perovskite-type RbNbO₃ in Amm2 / HSE06 / calculated band-gap energy: 3.76 eV
monoclinic KEuSiS₄ in P2₁ / RPBE / calculated band-gap energy: 0.00 eV; vs experimental value: band gap 1.72 eV
tetragonal cobalt platinum tantalum oxide CoPtTaO₆ in P4₂nm / r2SCAN+U / unsigned quadrupole coupling constant (QCC) of Ta: 809 MHz / highest ν_NQR(Ta): 171 MHz
tetragonal mercury phosphide HgP₂ in P4₃2₁2, point defect Ge_P, 8b site (0.19, 0.71, 0.43) / r2SCAN with HSE06 band edges / number of unpaired electrons (q = 0): 1 / number of unpaired electrons (q = -1): 0.00
cubic La-Au-Cu compound LaAuCu₄ in F4̄3m / r²SCAN / average DOS within approximately ±0.2 eV of the Fermi level: 0.493 states/eV per atom / G_VRH: 30.95 GPa / E_Hill: 85.20 GPa / C11: 158.4 GPa / C12: 93.04 GPa / C44: 29.83 GPa
monoclinic GeAs₂O₅(001) surface in P2₁ / r²SCAN / valence band maximum below the vacuum level: 6.37 eV
cubic Lu-Ta-Os compound LuTaOs₂ in Fm3̄m / r2SCAN+rVV10 / volume per atom: 16.7 A^3/atom
AuAlS2 in Cc / r²SCAN / distance to the convex hull: 70 meV per atom / atomization energy per atom: 4.02 eV/atom / calculated density: 5.48 g/cm3 / formation energy per atom including spin-orbit coupling: -0.777 eV/atom
monoclinic ordered Sc₀.₄In₀.₂Al₀.₂Ga₀.₂N in Cm / evGW@r2SCAN / calculated band-gap energy: 3.49 eV
Mg2Si in Fm-3m / vdW-DF / G_VRH: 45.50 GPa / E_Hill: 106.0 GPa / C11: 114.6 GPa / C12: 21.68 GPa / C44: 44.88 GPa / Hill-averaged Poisson ratio: 0.165; vs experimental value: shear modulus 47.6 GPa (single crystal, isotropic average of measured single-crystal elastic constants), Young's modulus 120 GPa (antifluorite), C11 121 GPa, C12 22 GPa, C44 46.4 GPa, Poisson's ratio 0.18
rhombohedral Na₂LiSbCl₆ in R3 / r2SCAN+rVV10 / DOS effective mass m_d* of the conduction band: 6.6 m_e / effective density of states in the conduction band at 300 K: 4.2e+20 cm⁻³ / energy separation to the next conduction band: 0.03 eV / m_h*: 5.5 m_e / hole DOS mass m_dh: 13 m_e / effective density of states at the valence band edge at 300 K: 1.1e+21 cm⁻³
KV3Te3 in P-1 / r2SCAN+rVV10 / calculated density: 5.26 g/cm3 / E_compound − E_competing phases: 16 meV per atom / atomization energy per atom: 4.01 eV/atom
crystalline Ir₃W/amorphous ZrO₂, with 7 O/nm² at the interface / r2SCAN with HSE06 band edges (remark: a learned potential made the glass; doubtful) / barrier height Φ_Bp: 2.327 eV
CdMn15O4F24 in Cm / r2SCAN+U / volume per atom: 12.2 A^3/atom
monoclinic Rh-Cu-In compound Rh₅CuIn₆ in P2/m / r²SCAN / reflectance at a wavelength of 450 nm: 40 % / reflectance at a wavelength of 550 nm: 46 % / reflectance at a wavelength of 633 nm: 51 % / reflectance at a wavelength of 650 nm: 51 %
MgSnTeO6 in P-31c, at 600 K / r²SCAN / κ_L along a: 8.7 W m-1 K-1 / lattice thermal conductivity along the b axis: 8.7 W m-1 K-1 / lattice thermal conductivity along the c axis: 11 W m-1 K-1
YCuSe2 in C2/m, Br on Se's site, site 4i at 0.38 0 0.71 / HSE06 / (0/+1) donor level above the valence band: 1.91 eV / donor ionization energy (0/+1): 0.06 eV
B6O in R-3m, at 6 GPa / SCAN / calculated band-gap energy: 2.20 eV
rhombohedral Ca-Y-Sc compound CaY₂Sc in R3m / r²SCAN / free-carrier plasma frequency: 1.88 eV / rms band velocity at the Fermi level: 2.37 ×10⁵ m/s / ρλ: 36.6 ×10⁻¹⁶ Ω m² / min. plasma freq.: 1.84 eV / ħω_p (max): 1.90 eV / ρλ along the most favorable axis: 35.3 ×10⁻¹⁶ Ω m²
Fr2SnAs2S6 in P-3m1 / HSE06 / calculated band-gap energy: 1.20 eV
AgNCO in P21/m, -4.5% uniaxial strain along [100], other dimensions held / PET-MAD-S 1.6+D3(BJ) (machine-learned potential) (remark: without LO-TO splitting) / top zone-centre optical mode: 2226 cm^-1; vs experimental value: unstrained AgNCO (P21/m): highest zone-centre phonon 2152 cm⁻¹ (powder, FT-IR absorption)
tetragonal Sm₂O₂Te in I4/mmm / r²SCAN / Froehlich coupling parameter of the electron polaron: 5.04 / binding energy of the electron polaron: 183 meV / polaronic electron mass: 14 m_e / Fröhlich electron-phonon coupling parameter for holes: 2.03 / stabilisation energy of the hole polaron: 70 meV / polaronic hole mass: 0.89 m_e
orthorhombic cesium cadmium telluride Cs₂Cd₃Te₄ in Ibam / r²SCAN / volume per atom: 39.6 A^3/atom; vs experimental value: volume 37.08 Å³/atom (diffraction)
monoclinic Rb₃CmP₂S₈ in P2₁ / r2SCAN+rVV10 / magnitude of the Cm spin magnetic moment with spin-orbit coupling: 6.57 Bohr magnetons / total spin moment (SOC included): 6.84 μB per formula unit